Calculated properties

According to PBEsol+U, AgSnF6 [P-1] has a strongest IR peak position of 493 cm⁻¹, an intensity of the strongest IR band of 609 km/mol, a total IR intensity of 2000 km/mol and a maximum polar-mode LO frequency ωLO of 627 cm⁻¹.
At the r2SCAN level, Ba8IrAgAu2 [P2/m, No. 10] (remark: metallic, and in good metals electrons carry most of the heat) shows a longitudinal sound velocity of 2.28 km s⁻¹, a transverse sound velocity of 1.14 km s⁻¹, a mean sound velocity vm of 1.28 km s⁻¹, a TD of 105 K and a minimum lattice contribution to the thermal conductivity of 0.19 W m-1 K-1.
At the B3LYP level, wolframite-type magnesium tungsten oxide shows a theoretical bandgap of 5.2 eV. In the lab, MgWO4 (P2/c) shows an optical gap of 4.17 eV (at an unstated temperature, by ultraviolet–visible spectroscopy, on a sample made by solid-state reaction).
At the r2SCAN+rVV10 level, La4BiAs2P [P2/m, No. 10] shows a P 3p projected DOS at the Fermi level (states/eV per P atom) of 0.023.
According to r2SCAN, NASICON Ti2(PO4)3 has a heat of formation of -2.6 eV atom⁻¹.
At the r2SCAN+rVV10 level, C14H9ClN2O2 [P21, No. 4] shows a B/G of 2.74, a longitudinal sound velocity of 3.31 km s⁻¹, a transverse sound velocity of 1.64 km s⁻¹, a mean sound velocity vm of 1.84 km s⁻¹, a TD of 252 K and a minimum lattice contribution to the thermal conductivity of 0.78 W m-1 K-1.
At the r2SCAN level, K2ZnSiO4 [Pca21, No. 29] shows a B/G of 2.19, a longitudinal sound velocity of 5.72 km s⁻¹, a transverse sound velocity of 3.05 km s⁻¹, a mean sound velocity vm of 3.40 km s⁻¹, a TD of 417 K and a minimum lattice contribution to the thermal conductivity of 1.1 W m-1 K-1.
At the r2SCAN+rVV10 level, Ca12Bi4N3Se [Im-3m, No. 229] shows an elastic constant C11 of 110 GPa, an elastic constant C12 of 23.0 GPa and an elastic constant C44 of 36.4 GPa.